compound	space group	system	observed	functional	remark	result
FeHfC	P-62m, #189	-	-	r²SCAN	-	5d-projected local density of states at the Fermi level per eV per hafnium atom 0.23; 3d-projected local density of states at the Fermi level per eV per iron atom 0.50; 2p-projected local density of states at the Fermi level per eV per carbon atom 0.13
1T-silicon ditelluride	-	-	-	r²SCAN+SOC	-	volume 29.5 A^3/atom
orthorhombic V2B3(111)/orthorhombic Ca2Ge(001)	-	-	-	r²SCAN+rVV10	this method failed a lab check: work of separation	interfacial work of separation 1.91 J/m^2
RhSbAs	P21/c	Se on As's site, in the growth that favours it most	-	r²SCAN with HSE06 band edges	further charges may be stable	formation energy with the Fermi level at midgap 0.23 eV
rhombohedral BiFeO3	R3c	-	ordered moment = 4.11 μB (rhombohedrally distorted perovskite, single crystal, for Fe)	PBE0	-	spin magnetic moment of Fe 3.93 μB
HgBeS2	I-42d	Li on Hg's site	-	HSE06	-	(1+/1-) charge transition level above the VBM 0.49 eV; (1+/1-) charge transition level below the CBM 2.00 eV
Te2SO7	Pmn2_1, #31	electron carriers	-	HSE06+SOC	-	Seebeck coefficient at 600 K and a carrier concentration of 1e+18 cm⁻³ -706 μV K⁻¹; Seebeck coefficient at 600 K and a carrier concentration of 1e+19 cm⁻³ -508 μV K⁻¹; Seebeck coefficient at 600 K and a carrier concentration of 1e+20 cm⁻³ -314 μV K⁻¹; Seebeck coefficient at 600 K and a carrier concentration of 1e+21 cm⁻³ -141 μV K⁻¹
IrAgRbF6	C2, #5	-	-	r²SCAN	-	magnetic ordering (Curie) temperature 3.4 K; mean-field ordering temperature 5.8 K; Curie–Weiss temperature 5.8 K; magnon bandwidth W 6.0 meV; Dsw 8.9 meV Å²; Aex 0.02 pJ/m
InGeSiP	Cc, #9	-	-	r²SCAN+rVV10	-	magnetic moment per atom 0.00 μ_B/atom
Fe2Y2B2C	C2/m, #12	-	-	r²SCAN	-	elastic constant C11 290 GPa; elastic constant C12 69.3 GPa; elastic constant C13 60.8 GPa; elastic constant C22 280 GPa; elastic constant C23 76.4 GPa; elastic constant C33 226 GPa
ordered YAgTe0.5Se1.5	Cm, #8	-	-	HSE06+SOC	-	thermopower S (undoped, best-conducting direction, 900 K) -264 μV K⁻¹; intrinsic thermopower along the second most conductive direction at 900 K -20 μV K⁻¹; thermopower S at 900 K (undoped, direction of third-highest electrical conductivity) 515 μV K⁻¹
WCrYO6	P-31c, #163	-	-	r²SCAN+U	-	magnetic moment per atom 0.33 μ_B/atom
Sn4MnNb	P6_222, #180	-	-	r²SCAN	-	volume 22.0 A^3/atom
Sc2Zr8O19	P-4m2	-	-	r²SCAN	has imaginary modes	frequency of the most unstable phonon mode -184 cm⁻¹; max. phonon frequency 769 cm⁻¹; highest zone-center longitudinal optical phonon frequency 738 cm⁻¹
Sr4PbSe5	I4/mmm	on the lattice of Sr4PbS5	-	r²SCAN	-	theoretical band gap 1.45 eV
Sn2RhMg2	C2/m, #12	-	-	r²SCAN	-	imaginary part of the dielectric constant due to interband transitions at 3 eV 13; imaginary part of the dielectric constant due to interband transitions at 5 eV 6.8
Al6Pt5	Immm, #71	-	-	HSE06	-	volume 15.0 A^3/atom
Bi4Rh7S4(20-1) surface	C2/m, #12	terminated by half a layer of Rh over Bi	-	r²SCAN	-	E_vac − EF 4.40 eV
V2NbB6	P6/mmm, #191	-	-	rev-vdW-DF2	doubtful: it includes the strain energy of another functional's geometry	formation energy per atom -0.73 eV/atom
AgYbGe	P-62m, #189	-	-	r²SCAN	-	intraband plasma frequency 2.82 eV; root mean square (RMS) electron velocity on the Fermi surface 1.74 ×10⁵ m/s; ρλ 17.8 ×10⁻¹⁶ Ω m²; ωp,min 2.46 eV; largest principal plasma frequency 3.42 eV; best-axis ρλ 12.5 ×10⁻¹⁶ Ω m²
GaSbS4	P2/m, #10	-	-	r²SCAN+rVV10	-	ρ 4.14 g/cc; energy relative to the most stable decomposition products 98 meV atom⁻¹; cohesive energy per atom 3.40 eV/atom
CoGeRuO6	P-31c	-	-	r²SCAN+U	-	average self-force constant of Co 138 N/m; average self-force constant of Ge 336 N/m; average self-force constant of Ru 562 N/m; average self-force constant of O 224 N/m
BeCu4O5	I-4m2, #119	-	-	a test of r²SCAN+U's magnetic order (no splitting calculated)	not an altermagnet	average altermagnetic splitting ⟨ΔE⟩ from HSE06 0.000 eV
lithium trihydrogen selenite (Li(H2SeO3)(HSeO3))	Pc, #7	-	-	r²SCAN	without LO-TO splitting	highest-frequency Γ mode without LO–TO splitting 3224 cm⁻¹
MnCdCs2Cl6	Fm-3m, #225	-	-	r²SCAN+U+rVV10	-	Vzz(Cs) 0.00 ×10²¹ V/m²; Vzz(Cd) 0.021 ×10²¹ V/m²; Cd-site field-gradient asymmetry parameter 0.00; Vzz(Mn) 0.02 ×10²¹ V/m²; Mn-site field-gradient asymmetry parameter 0.00; magnitude of the Mn quadrupole coupling constant 0.159 MHz
Sn3InPt4Ba2	P-4m2, #115	-	-	r²SCAN	-	N(EF) with SOC 0.58 per eV per atom
C10H10CuN4O6	P21/c	-	-	HSE06	-	magnitude of the largest Cu magnetic moment within atomic spheres 0.75 μB
TaSbO4	P-1	(1-10) surface	-	r²SCAN	-	specific surface energy 0.65 J/m^2
Ta3CrSr4O12	Im-3m, #229	-	-	r²SCAN+U	-	Ta-site field-gradient asymmetry parameter 0.00; magnitude of the Ta quadrupole coupling constant 137 MHz; max. NQR freq. (Ta) 29.3 MHz
Ba3P3N7	P2/c, #13	-	-	r²SCAN	-	max. phonon frequency 1150 cm⁻¹; highest zone-center longitudinal optical phonon frequency 1150 cm⁻¹; phonon band centre 466 cm⁻¹; Debye temp. (from avg. phonon frequency) 893 K; widest gap in the phonon density of states 58 cm⁻¹; zero-point vibrational energy 86.6 meV atom⁻¹
SnPtYLi	F-43m, #216	-	-	MS2	-	formation energy per atom -0.97 eV/atom
CrMnTe3	R-3, #148	-	-	r²SCAN+rVV10	-	average net Bader charge per Mn atom 0.95 e; average net Bader charge per Cr atom 0.97 e; average net Bader charge per Te atom -0.64 e